Simulation summary

Task: estimate the r2SCAN result for Mg2Ga3Al3 in Pmmm.
Answer: average Mg Bader charge 1.57 e, average Ga Bader charge -0.99 e and average Al Bader charge -0.06 e

Q: What does an estimate of Ce³⁺'s light (PBEsol ΔSCF and a learned potential's force constants) give for Sr2CaAlO4F in P4/mbm?
A: The Ce(III) luminescence Stokes shift (est.) is 0.21 eV and the estimated spectral width of each of the two luminescence bands of trivalent cerium at room temperature is 188 meV.

Q: What does r2SCAN+rVV10 give for ZnSnSbP in Cc, monoclinic (absolute temperature 600 K)?
A: The 50% thermal conductivity accumulation frequency is 39 cm⁻¹ and the 90% thermal conductivity accumulation frequency is 82 cm⁻¹.

Task: estimate the r2SCAN result for Y2SiPoO4 in Pbcm.
Answer: G-modulus 54 GPa and E 140 GPa

Q: What does HSE06 give for CaGdON in P4/mmm?
A: The theoretical band gap E_g is 0.81 eV.

Q: What does r2SCAN+rVV10 give for Ba2AgP in R-3m, rhombohedral?
A: The ab-plane hole mass is 1.5 m_e and the hole effective mass along c is 1.8 m_e.

Q: What does PET-OMat-S (machine-learned potential) give for NbTiMn4 in F-43m (remark: without LO-TO splitting)?
A: The highest optical phonon frequency at Γ is 338 cm⁻¹.

Task: estimate the PBEsol result for LaAgCdP2 in P3m1, trigonal.
Answer: hole conductivity effective mass (directional harmonic mean) 0.243 m_e, polycrystalline shear modulus in the Voigt-Reuss-Hill approximation 38.81 GPa, E_VRH 100.7 GPa, elastic stiffness constant C11 154.0 GPa and elastic stiffness constant C12 50.06 GPa